{"compound": "AgInTe2 (silver indium ditelluride)", "space_group": "I-42d, No. 122", "experiment": "a = 6.406 Å (chalcopyrite)", "method": "r2SCAN meta-GGA", "cell length a [Å]": 6.524, "lattice parameter c [Å]": 12.82}
{"compound": "K2CuNbS4", "space_group": "Fddd", "experiment": "a = 5.585, b = 13.132, c = 23.126 Å (diffraction, on the paper's own axes)", "method": "DFT (PBEsol)", "cell length a [Å]": 5.491, "cell parameter along the b axis [Å]": 12.991, "lattice parameter c [Å]": 22.871}
{"compound": "perovskite praseodymium scandium oxide", "experiment": "a = 5.78, b = 8.025, c = 5.608 Å (298 K, diffraction, on the paper's own axes)", "method": "r2SCAN meta-GGA", "cell length a [Å]": 5.806, "cell parameter along the b axis [Å]": 8.051, "lattice parameter c [Å]": 5.613}
{"compound": "Ni5Co4Fe3", "space_group": "Pmm2, No. 25", "method": "DFT (PBEsol)", "cell length a [Å]": 3.485, "cell parameter along the b axis [Å]": 3.485, "lattice parameter c [Å]": 10.44, "ρ [g/cc]": 9.130, "average nearest-neighbor distance ⟨dNN⟩ [Å]": 2.451, "shortest Fe–X distance (X in the first shell) [Å]": 2.443}
{"compound": "MgZn4Se3Te2", "space_group": "Cm", "method": "HSE06 hybrid DFT", "cell length a [Å]": 13.89, "cell parameter along the b axis [Å]": 4.201, "lattice parameter c [Å]": 10.29, "ρ [g/cc]": 4.946, "average nearest-neighbor distance ⟨dNN⟩ [Å]": 2.516, "angle between the a and c axes of the conventional cell [°]": 119.6}
{"compound": "WSTe", "space_group": "R3m, No. 160", "system": "-1.5% biaxial strain in the (0001) plane", "method": "r²SCAN+D3(BJ)", "cell length a [Å]": 3.297, "lattice parameter c [Å]": 20.00, "ρ [g/cc]": 9.088, "average nearest-neighbor distance ⟨dNN⟩ [Å]": 2.512, "shortest S–X distance (X in the first shell) [Å]": 2.416, "longest S–neighbour distance in the first coordination sphere [Å]": 2.416}
{"compound": "WYN3", "space_group": "C2/c, No. 15", "method": "HSE06 hybrid DFT", "cell length a [Å]": 11.04, "cell parameter along the b axis [Å]": 9.531, "lattice parameter c [Å]": 6.246, "ρ [g/cc]": 6.856, "average nearest-neighbor distance ⟨dNN⟩ [Å]": 1.916, "angle between the a and c axes of the conventional cell [°]": 111.9}
{"compound": "AlGa2ZnCa", "space_group": "I-4m2, No. 119", "system": "+1.5% biaxial strain in the (001) plane", "method": "r2SCAN meta-GGA", "cell length a [Å]": 4.221, "lattice parameter c [Å]": 10.97, "ρ [g/cc]": 4.620, "average nearest-neighbor distance ⟨dNN⟩ [Å]": 2.671, "shortest Zn–X distance (X in the first shell) [Å]": 2.594, "longest Zn–neighbour distance in the first coordination sphere [Å]": 2.594}